{"compound": "(01-12) rhombohedral Y2S3O12 surface", "space_group": "R-3c", "system": "O termination above SO2, from the bulk band edges", "method": "hybrid DFT (HSE06)", "E_vac − E_CBM [eV]": 1.6}
{"compound": "β-Sr2SiO4", "method": "an estimate of Ce³⁺'s light (PBEsol ΔSCF and a learned potential's force constants, scaled to measurement)", "predicted energy of the 5d–4f luminescence of Ce³⁺ [eV]": 2.96}